Calculated properties

When monoclinic Ca2Co3Fe2O10 [C2] is calculated with r2SCAN meta-GGA, the calculated smallest valence-to-conduction band separation at the same k-point is 0.84 eV.
When SrCuTeF [P4/nmm] is calculated with r²SCANh, the calculated smallest valence-to-conduction band separation at the same k-point is 2.51 eV, the ρ_calc is 5.97 g/cm3 and the formation energy ΔEcp relative to the most competing phases is -7 meV atom⁻¹.
When hexagonal Hg2O (dimercury oxide) [P6122] is calculated with HSE06 hybrid DFT, the calculated smallest valence-to-conduction band separation at the same k-point is 1.71 eV.
We ran r²SCANh on monoclinic Cu2Pd3F10 [P21/c] and found that its calculated smallest valence-to-conduction band separation at the same k-point is 2.61 eV and its ρ_calc is 5.49 g/cm3.
We ran HSE06 hybrid DFT on SnGeO3 [R-3] and found that its calculated smallest valence-to-conduction band separation at the same k-point is 4.04 eV.
When monoclinic Ba(N3)Cl [P21/m] is calculated with HSE06 hybrid DFT, the calculated smallest valence-to-conduction band separation at the same k-point is 5.59 eV, the ρ_calc is 3.62 g/cm3 and the formation energy ΔEcp relative to the most competing phases is 52 meV atom⁻¹.
When hexagonal SrTaAsO6 [P-6c2] is calculated with HSE06 hybrid DFT, the calculated smallest valence-to-conduction band separation at the same k-point is 4.44 eV.
We ran HSE06 hybrid DFT on monoclinic Cu2TiO3 [Cm] and found that its calculated smallest valence-to-conduction band separation at the same k-point is 2.57 eV, its ρ_calc is 5.25 g/cm3 and its formation energy ΔEcp relative to the most competing phases is 37 meV atom⁻¹.
As measured, Na2BaSnS4 (I-42d) has a band gap of 3.27 eV (powder). When tetragonal Na2BaSnS4 [I-42m] is calculated with HSE06 hybrid DFT, the calculated smallest valence-to-conduction band separation at the same k-point is 3.64 eV.
We ran HSE06 hybrid DFT on trigonal Cs2NbVBr6 [P-3m1] and found that its calculated smallest valence-to-conduction band separation at the same k-point is 2.83 eV.
We ran r²SCAN+rVV10 on cubic KHgSbSe3 [P213] and found that its calculated smallest valence-to-conduction band separation at the same k-point is 2.02 eV.
We ran r2SCAN meta-GGA on orthorhombic BaNiO2 [Fdd2] and found that its calculated smallest valence-to-conduction band separation at the same k-point is 1.42 eV.
We ran HSE06 hybrid DFT on hexagonal RbZnP [P63/mmc] and found that its calculated smallest valence-to-conduction band separation at the same k-point is 1.42 eV.
We ran HSE06 hybrid DFT on tetragonal PbBiO2I (lead bismuth oxyiodide) [I4mm] and found that its calculated smallest valence-to-conduction band separation at the same k-point is 3.07 eV and its ρ_calc is 8.45 g/cm3.
When KNH2 [P21/m] is calculated with HSE06 hybrid DFT, the calculated smallest valence-to-conduction band separation at the same k-point is 3.58 eV.
When orthorhombic CaMg3S4 [Pmn21] is calculated with r²SCANh, the calculated smallest valence-to-conduction band separation at the same k-point is 4.49 eV, the ρ_calc is 2.05 g/cm3 and the formation energy ΔEcp relative to the most competing phases is 101 meV atom⁻¹.
We ran r2SCAN meta-GGA on monoclinic Mn3FeO7(OH) [Pm] and found that its calculated smallest valence-to-conduction band separation at the same k-point is 0.72 eV.
We ran HSEsol on Mg2PoTe [I-42d] and found that its calculated smallest valence-to-conduction band separation at the same k-point is 2.46 eV, its ρ_calc is 4.62 g/cm3 and its formation energy ΔEcp relative to the most competing phases is 4 meV atom⁻¹.
We ran r²SCAN+U on CuCoO2 delafossite and found that its calculated smallest valence-to-conduction band separation at the same k-point is 2.01 eV.
Experiment gives CuBr (F-43m) a band gap of 3.0 eV. We ran HSE06 hybrid DFT on cubic CuBr (copper monobromide) [Fm-3m] and found that its calculated smallest valence-to-conduction band separation at the same k-point is 3.71 eV.
When Al4AsP3 [I-42m] is calculated with HSEsol, the calculated smallest valence-to-conduction band separation at the same k-point is 2.09 eV, the ρ_calc is 2.75 g/cm3 and the formation energy ΔEcp relative to the most competing phases is 3 meV atom⁻¹.
We ran r²SCAN+rVV10 on monoclinic RbSbO2 [C2/c] and found that its calculated smallest valence-to-conduction band separation at the same k-point is 2.44 eV.
When rhombohedral EuCO3 (europous carbonate) [R3m] is calculated with r²SCAN+rVV10, the calculated smallest valence-to-conduction band separation at the same k-point is 0.73 eV.
When InGa2Se3 [C2/m] is calculated with rev-vdW-DF2, the calculated smallest valence-to-conduction band separation at the same k-point is 0.83 eV.
In experiments on LaCl3 (P63/m), the optical gap is 6.53 eV (10 K, luminescence excitation spectrum). When hexagonal lanthanum trichloride [P63/m] is calculated with HSE06 hybrid DFT, the calculated smallest valence-to-conduction band separation at the same k-point is 5.77 eV.
When BaSb2Se2S2 [P-1] is calculated with HSE06 hybrid DFT, the calculated smallest valence-to-conduction band separation at the same k-point is 0.83 eV and the calculated band gap with SOC is 0.78 eV.
We ran HSE06 hybrid DFT on monoclinic Mg2SbN3 [C2/m] and found that its calculated smallest valence-to-conduction band separation at the same k-point is 3.54 eV.
As measured, La2MoO6 (I-42m) has a band gap of 3.65 eV (powder, absorption edge from reflection spectrum). We ran r2SCAN meta-GGA on La2MoO6 [Ccce] and found that its calculated smallest valence-to-conduction band separation at the same k-point is 3.15 eV.
When rhombohedral ThZnAsN [R-3m] is calculated with HSE06+D3, the calculated smallest valence-to-conduction band separation at the same k-point is 1.04 eV and the ρ_calc is 8.59 g/cm3.
We ran HSE06 hybrid DFT on monoclinic NaLi4TaO5 [C2/m] and found that its calculated smallest valence-to-conduction band separation at the same k-point is 5.45 eV.
We ran HSE06 hybrid DFT on CsPt2IrSe6 [P-31m] and found that its calculated smallest valence-to-conduction band separation at the same k-point is 2.12 eV.
We ran r²SCAN+rVV10 on orthorhombic Cs2NaSbSe4 [Fddd] and found that its calculated smallest valence-to-conduction band separation at the same k-point is 1.75 eV.